At the r2SCAN+rVV10 level, orthorhombic As1 In1 Se1 in #62 (for T = 300 K) shows a median group velocity of heat-carrying phonons along the direction of lowest thermal conductivity of 1.1 km/s and a median relaxation time τ of the heat carriers in the most thermally resistive direction of 37 ps.
At the r²SCAN level, tetragonal Cr1 Pd9 V2 in #123 shows a slope of ln(magnetic moment) vs. ln(volume) of 1.07 and a K of 173 GPa.
According to r2SCAN+rVV10, tetragonal Bi2 La3 Y1 in #115 has a net μ$_{spin}$ (SOC) of 0.64 μB per formula unit.
At the r²SCAN level, triclinic B2 O5 Pb2 in #1 shows an elastic constant C$_{45}$ of -7.3 GPa, an elastic constant C$_{46}$ of 12.5 GPa and an elastic constant C$_{56}$ of 1.3 GPa.
According to a hybrid's calculation of manganese's light (HSE06 ΔSCF on r2SCAN+U's structure, scaled to measurement), Ca6SnO8 in Fm-3m has a luminescence energy of divalent manganese of 2.115 eV.
At the r²SCAN level, ZnB4O7 in Cmcm (at 300 K) shows a frequency below which phonons contribute 50% of κ$_{L}$ in 100 nm grains of 140 cm⁻¹ and a frequency below which phonons contribute 90% of κ$_{L}$ in 100 nm grains of 495 cm⁻¹.
According to r²SCAN, Ga2MoWO8F2 in P-4m2 (+0.8% uniaxial strain along [100]) has a minimum optical phonon frequency ω$_{min}$ at the Γ point (imaginary modes negative) of -71.11 cm⁻¹.
At the r2SCAN+rVV10 level, Ta2WTe2Se4 in P3m1 shows an EFG V$_{zz}$ (W) of -18.1 ×10²¹ V/m² and a η$_{Q}$(W) of 0.00.
At the r²SCAN level, BaPd2P4 in I4/mmm shows a mean imaginary part of the interband dielectric function from 800 to 2500 nm of 17.
According to r2SCAN+U, trigonal Ba3 Hf2 Mn1 O9 in #164 has a magnetic moment of 0.0 μ_B/atom.
At the HSE06 level, monoclinic tungsten(V) fluoride in #15 shows a computed smallest valence-to-conduction band separation at the same k-point of 1.72 eV.
At the r²SCAN level, hexagonal Al5 Ba3 in #194 shows a plasma frequency ω$_{p}$ of 2.38 eV, a v$_{F}$,rms of 3.70 ×10⁵ m/s, a bulk resistivity × electron mean free path of 35.8 ×10⁻¹⁶ Ω m², a smallest principal plasma frequency of 2.18 eV, a highest plasma frequency ω$_{p}$ in any direction of 2.74 eV and a product of resistivity and electron mean free path along the most favourable axis of 27.8 ×10⁻¹⁶ Ω m².
According to r²SCAN, tetragonal Au1 Co1 Ti4 in #123 has a shear modulus of elasticity of 68.7 GPa, a Young's modulus of elasticity of 178 GPa, a Poisson's ratio of 0.29, a density ρ of 7.90 g/cm³, a K of 144 GPa and an elastic anisotropy index Aᵁ of 0.67.
According to r²SCAN, amorphous Ca55Al45 (remark: a learned potential made the glass) has a ρ$_{KG}$(300 K) of 252 μΩ·cm.
At the r2SCAN+rVV10 level, monoclinic Ca2 K3 Pa1 Se6 in #12 shows a 3p orbital population per K atom (occupied states) of 6.0, an occupied K 3p band center relative to the valence band maximum of -12.71 eV, a 6d orbital population per Pa atom (occupied states) of 2.8, a 5f orbital population per Pa atom (occupied states) of 1.7, an occupied Pa 5f band center relative to the valence band maximum of -0.54 eV and a 4p orbital population per Se atom (occupied states) of 5.0.
According to r²SCAN, Mn14FeGa in Cmmm has a largest local moment of 3.83 μ_B, a μ_0M_s of 0.40 T and an absolute DOS spin polarization at E$_{F}$ of 18 %.
According to r²SCAN, CsMnTiS3 in P-1 has an effective mass of holes at 14° to the a-axis of 4.8 mₑ and an effective hole mass along a direction tilted 14° from the normal to the a–b plane of 5.7 mₑ.
At the r²SCAN level, ZrVCo4 in F-43m shows a mean Bader effective charge Q$_{B}$ of Zr of 1.49 e, a mean Bader effective charge Q$_{B}$ of V of 0.79 e and a mean Bader effective charge Q$_{B}$ of Co of -0.57 e.
According to r²SCAN, the (101) surface of tetragonal Al3 Mn1 in #139 (terminated by a half layer of Al, with Al and Mn beneath) has an on-site magnetic moment μ of the outermost Mn atoms of 3.17 μ_B.
At the r2SCAN+rVV10 with HSE06 band edges level, the $\mathrm{Bi_{Ga}}$ defect in orthorhombic Bi3 Ga1 S6 in #36 (remark: further charges may be stable) shows a number of singly occupied orbitals in the +2 charge state of 0.00, a number of singly occupied orbitals in the +1 charge state of 1 and a number of singly occupied orbitals in the 0 charge state of 0.00.
At the HSE06 level, Cs2PdCl4 in P4/mmm shows a computed smallest valence-to-conduction band separation at the same k-point of 3.36 eV and a computed E$_{g}$ (with SOC) of 3.26 eV.
At the r2SCAN with spin–orbit coupling level, holes in the valence band of CuAu-I-type Ga$_{2}$SbAs (remark: The undoped crystal's own electrons and holes change the coefficient by 10 μV/K or more up to 10¹⁹ per cm³ at 600 K and up to 10¹⁹ at 900 K, and the second set's often at heavier doping and lower temperature too. Those values, of which some even have their sign reversed, hang on the gap, and on giving electrons and holes the same relaxation time. r2SCAN usually makes a gap too narrow. HSE06 gives these bands a gap of 0.47 eV) shows a thermoelectric power (TEP) at 600 K with doping of 1e+18 per cubic centimetre of -29 μV K⁻¹, a thermoelectric power (TEP) at 600 K with doping of 1e+19 per cubic centimetre of 268 μV K⁻¹ and a thermoelectric power (TEP) at 600 K with doping of 1e+20 per cubic centimetre of 144 μV K⁻¹.
At the r²SCAN level, triclinic Fe1 Nb5 O14 in #2 shows a largest local moment of 3.42 μ_B, a μ_0M_s of 0.00 T and an E(lowest non-FM order) − E(FM) of -459 meV per magnetic atom.
According to r2SCAN+rVV10, the Ba$_{3}$V$_{2}$O$_{8}$(0001) [R$\bar{3}$m]/Ba$_{5}$Nb$_{4}$O$_{15}$(0001) [P$\bar{3}$m1] interface has a work of separation W$_{sep}$ of 1.54 J m-2, a shortest nearest-neighbour distance across the interface of 2.75 Å and an interfacial dipole of -0.576 eV.
According to r²SCAN, M-fergusonite dysprosium orthotantalate (for T = 600 K) has a wavenumber below which vibrational modes carry 50% of the heat current of 71 cm⁻¹ and a wavenumber below which vibrational modes carry 90% of the heat current of 381 cm⁻¹.
At the r²SCAN level, monoclinic Ca2 O6 Sb1 Tl3 in #12 shows a 6s orbital population per Tl atom (occupied states) of 1.7, an occupied Tl 6s band center relative to the valence band maximum of -3.82 eV, a 6p orbital population per Tl atom (occupied states) of 0.8, an occupied Tl 6p band center relative to the valence band maximum of -3.39 eV, a 5s orbital population per Sb atom (occupied states) of 0.7 and an occupied Sb 5s band center relative to the valence band maximum of -7.53 eV.
According to r²SCAN, monoclinic Cs6 K1 Pt1 in #15 (remark: with spin-orbit coupling) has a decomposition energy (negative if stable) of 46 meV atom⁻¹.
At the r2SCAN+rVV10 level, Ni(001) on Ga2O3(01−12) (corundum structure) shows a metal–substrate distance of 1.68 Å.
According to r2SCAN+rVV10, the Hf$_{5}$Te$_{4}$(110) [I4/m]/Ir(100) [Fm$\bar{3}$m] interface has a work of separation W$_{sep}$ of 3.03 J m-2, a shortest nearest-neighbour distance across the interface of 2.56 Å and a contact potential of -2.14 eV.
According to r²SCAN, triclinic B6 Ba3 O16 Si2 in #2 has an electron effective mass of 0.64 mₑ.
At the r²SCAN level, orthorhombic Ag1 Cu7 in #47 (remark: metallic, and in good metals electrons carry most of the heat) shows a Wiedemann–Franz estimate of κ$_{e}$ at T = 300 K of 350 W m-1 K-1, a B/G ratio of 3.27, a speed of sound (longitudinal) of 4.75 km/s, a transverse sound velocity of 2.21 km/s, an average sound velocity of 2.49 km/s, a Debye temperature T$_{D}$ of 322 K and a minimum lattice thermal conductivity of 0.96 W m-1 K-1.
At the MACE-MPA-0 (machine-learned potential) level, trigonal Br6 Cd1 Cs1 Ga1 in #149 shows a minimum optical phonon frequency ω$_{min}$ at the Γ point (imaginary modes negative) of 26.78 cm⁻¹.